formula  space group  system  theory  remark  result  experimental value
CsC  No. 62  B_C (6-fold site), 1 in 16  PBEsol  doubtful: the cell isn't fully relaxed  substitutional energy 2.12 eV  -
Ba5Pd2Sb  No. 140  -  r2SCAN  -  bulk modulus 25 GPa  -
B2 TiOs  Pm-3m  -  BEEF-vdW  -  atomic volume 14.9 Å^3/atom  volume = 14.61 Å³/atom (diffraction)
Ni2VSi  No. 26  -  PBEsol  -  E_f -0.33 eV atom⁻¹  -